3C-silicon carbide (space group #216), point defect $\mathrm{B_{C}}$
functional: r2SCAN with HSE06 band edges
remark: further charges may be stable
transition level above valence band (0/-1): 0.79 eV
transition level below conduction band (0/-1): 1.44 eV
lab value: SiC (3C, F-43m): defect level above the valence band 350 meV (for B, shallow acceptor), defect level above the valence band 0.7 eV (for B, acceptor)

YW$_{4}$O$_{12}$ (space group #69)
functional: r2SCAN+U
nearest neighbours (W–O): 1.90 Å
nearest neighbours (Y–O): 2.39 Å

NaCaHCl$_{2}$ (space group #129)
functional: r2SCAN shifted to the HSE06 gap
onset of direct absorption at 1 per μm: 5.28 eV
theoretical onset above band gap: 0.00 eV
onset of direct absorption at 10 per μm: 6.21 eV
direct absorption at 589 nm: 0.00 per μm
efficiency of an ideal solar cell 0.5 μm thick by direct absorption: 0.0 %

Rb3ReO4 (space group Imm2), -1.2% uniaxial strain along [001]
functional: r2SCAN0
reflectance at 589 nm: 7.981 %
refractive index at 589 nm: 1.788
extinction coefficient at 589 nm: 0.000
refractive index at 193 nm: 2.143
extinction coefficient at 193 nm: 0.315

Sc2ZrN (space group Immm), (105) surface
functional: r2SCAN+rVV10
surface energy: 1.6 J/m2

NaNbO2F2 (space group P21/c)
functional: r²SCAN
highest phonon frequency: 940 cm-1
mean phonon frequency: 314 cm-1
Debye temperature of the mean phonon frequency: 603 K
widest phonon gap: 16 cm-1
zero point energy: 58.4 meV/atom
isochoric specific heat at 298 K: 0.650 J/(g K)

BeHgGe$_{2}$As$_{4}$ (space group #121)
functional: r²SCAN
density: 6.083 g/cm³
mean distance to the nearest neighbour: 2.345 Å
lattice constant a: 5.646 Å
lattice constant c: 11.21 Å
mean distance from the Hg site to its 4 nearest neighbours: 2.586 Å

rutile niobium dioxide
functional: r²SCAN
remark: has imaginary modes; without LO-TO splitting
top optical phonon: 652 cm-1

YBCO (Ba2YCu3O7)
functional: HSEsol
volume: 13 Å³/atom
lab value: volume 13.33 Å³/atom (diffraction)

Cu$_{2}$S$_{2}$O$_{7}$ (space group #15)
functional: r2SCAN shifted to the HSE06 gap
refractive index at long wavelengths: 1.71
electronic permittivity: 2.92
refractive index at 589 nm: 1.73
birefringence at long wavelengths: 0.017
birefringence at 589 nm: 0.023
Abbe number: 37

YNi$_{3}$Al$_{9}$ (space group #155)
functional: r²SCAN
states at the Fermi level per eV per atom of its element (Y 4d): 0.42
states at the Fermi level per eV per atom of its element (Ni 3d): 0.15
states at the Fermi level per eV per atom of its element (Al 3p): 0.12

Li2O2 (space group C2/m), neutral Li vacancy, Li-rich
functional: r²SCAN
defect formation energy: 4.0 eV

Cu$_{2}$ZnMnS$_{4}$ (space group #121)
functional: r²SCAN
energy of formation: -0.6 eV/atom

Mg$_{4}$Ag$_{2}$Zn$_{2}$Ga (space group #2)
functional: r²SCAN
field gradient Vzz (Ag): 1.82 ×10²¹ V/m²
field gradient's asymmetry (Ag): 0.24
field gradient Vzz (Zn): -3.30 ×10²¹ V/m²
field gradient's asymmetry (Zn): 0.87
quadrupole coupling size (Zn): 9.74 MHz
highest NQR line (Zn): 2.63 MHz

Hg$_{2}$Ga$_{3}$AlIn$_{2}$ (space group #71)
functional: SevenNet-l3i5 (machine-learned potential)
shear modulus (Hill average): 2.42 GPa
Young's modulus (Hill average): 7.10 GPa
Poisson's ratio (Hill average): 0.468
longitudinal speed of sound in a polycrystal: 2.281 km/s
transverse speed of sound in a polycrystal: 0.558 km/s
elastic Debye temperature: 66.54 K

HfPd$_{2}$Pt (space group #139)
functional: r²SCAN
colour CIELAB (L*): 75
colour CIELAB (a*): 0.00
colour CIELAB (b*): -5
colour CIELAB (C*): 5

Ba$_{4}$BiAsO (space group #107)
functional: r²SCAN
remark: signs depend on the cell's orientation
second-harmonic coefficient (d33): 43.8 pm/V
second-harmonic coefficient (d31): -16.9 pm/V

O3-nickel dioxide, for T = 300 K
functional: r2SCAN+U+rVV10
median speed (heat carriers along the worst direction): 1.8 km/s
median lifetime (heat carriers along the worst direction): 33 ps

BaPdZn$_{2}$ (space group #166)
functional: PET-OMAD-S (machine-learned potential)
energy of formation: -0.4 eV/atom

BaZnCrF7 (space group P21/c)
functional: r2SCAN+U
field gradient Vzz (Ba): 4.82 ×10²¹ V/m²
field gradient's asymmetry (Ba): 0.97
quadrupole coupling size (Ba): 27.5 MHz
highest NQR line (Ba): 15.7 MHz
field gradient Vzz (Zn): -4.53 ×10²¹ V/m²
field gradient's asymmetry (Zn): 0.17

NiZn2Al (space group P63/mmc)
functional: r²SCAN
wavelength (dip in reflectance): 600 nm
reflectance (dip in reflectance): 45 %

In$_{2}$TeSe$_{2}$ (space group #109), for T = 600 K
functional: r2SCAN+rVV10
cubic forces at classical thermal displacements percent of harmonic: 29
four phonon percent of heat carrying phonons scattering: 33
tunnelling percent of conductivity: 17

BaV$_{2}$TeO$_{8}$ (space group #12)
functional: r²SCAN
field gradient Vzz (Ba): -16.9 ×10²¹ V/m²
field gradient's asymmetry (Ba): 0.24
quadrupole coupling size (Ba): 96.5 MHz
highest NQR line (Ba): 48.7 MHz
field gradient Vzz (V): 1.83 ×10²¹ V/m²
field gradient's asymmetry (V): 0.79

Tl$_{5}$Nb$_{2}$S$_{4}$Br$_{9}$ (space group #71)
functional: HSE
theoretical least direct gap: 2.61 eV